When SnBi$_{12}$O$_{20}$ [I23, no. 197] is calculated with DFT (r2SCAN), the net magnetic moment μ is 0.00 μB/atom.
We ran r²SCAN+U+rVV10 on NiK$_{4}$Br$_{6}$ [R$\bar{3}$c, no. 167] and found that its net magnetic moment μ is 0.18 μB/atom.
When Sr4VMoO8 [C2/m] is calculated with r²SCAN+U, the net magnetic moment μ is 0.00 μB/atom.
We ran DFT (r2SCAN) on CuZr$_{4}$O$_{2}$ [Cmcm, no. 63] and found that its net magnetic moment μ is 0.00 μB/atom.
When Zr5Al3 [I4/mcm] is calculated with DFT (r2SCAN), the net magnetic moment μ is 0.32 μB/atom.
When GaCrTaO6 [P42nm] is calculated with DFT (r2SCAN), the net magnetic moment μ is 0.22 μB/atom.
We ran AM05 on quaternary Heusler SnNiCoMn [F$\bar{4}$3m, no. 216] (+0.5% biaxial strain in the (001) plane) and found that its net magnetic moment μ is 1.18 μB/atom. Measurements on unstrained SnNiCoMn (F-43m) find a saturation moment per atom of 1.2 μB (5 K, magnetisation isotherm to 50 kOe).
When ZnPd$_{8}$Mn$_{2}$MgBa$_{8}$ [P2/m, no. 10] is calculated with r²SCAN+rVV10, the net magnetic moment μ is 0.00 μB/atom.
We ran DFT (r2SCAN) on PdAgNa$_{2}$F$_{6}$ [P1, no. 1] and found that its net magnetic moment μ is 0.10 μB/atom.
When Al$_{4}$NiSrSi$_{2}$ [P4/mmm, no. 123] is calculated with DFT (r2SCAN), the net magnetic moment μ is 0.00 μB/atom.
When Fe2Rh4Ir3 [C2/m] is calculated with DFT (r2SCAN), the net magnetic moment μ is 0.00 μB/atom.
When YPd2O4 [I41/a] is calculated with DFT (r2SCAN), the net magnetic moment μ is 0.00 μB/atom.
When FeAl2O4 [P1] is calculated with r²SCAN+U, the net magnetic moment μ is 0.00 μB/atom.
When Co2NiAl [P4/mmm] (-2% uniaxial strain along [110]) is calculated with r²SCAN+rVV10, the net magnetic moment μ is 0.78 μB/atom.
We ran DFT (r2SCAN) on Al$_{3}$Ca$_{2}$ [Fdd2, no. 43] and found that its net magnetic moment μ is 0.00 μB/atom.
When Cu$_{4}$Zr$_{3}$Mg [I4/mmm, no. 139] is calculated with DFT (r2SCAN), the net magnetic moment μ is 0.20 μB/atom.
We ran DFT (r2SCAN) on Zn2AsN3 [Cmc21] and found that its net magnetic moment μ is 0.00 μB/atom.
We ran DFT (r2SCAN) on Ru$_{3}$CoCa$_{2}$B$_{4}$ [P$\bar{4}$m2, no. 115] and found that its net magnetic moment μ is 0.00 μB/atom.
When FeRh3Al2 [P4/mmm] (-3% uniaxial strain along [100]) is calculated with DFT (r2SCAN), the net magnetic moment μ is 0.72 μB/atom.
We ran DFT (r2SCAN) on MnWSc [Imma, no. 74] and found that its net magnetic moment μ is 0.00 μB/atom.
When RuSb$_{2}$O$_{6}$ [P4$_{2}$/mnm, no. 136] is calculated with DFT (r2SCAN), the net magnetic moment μ is 0.02 μB/atom.
We ran r²SCAN+rVV10 on CrAgRb$_{2}$S$_{4}$ [Fddd, no. 70] and found that its net magnetic moment μ is 0.00 μB/atom.
When Mn$_{2}$Rb$_{3}$Br$_{7}$ [I4/mmm, no. 139] is calculated with r²SCAN+U+rVV10, the net magnetic moment μ is 0.00 μB/atom.
When InSr$_{5}$S$_{6}$ [C2/m, no. 12] is calculated with r²SCAN+rVV10, the net magnetic moment μ is 0.00 μB/atom.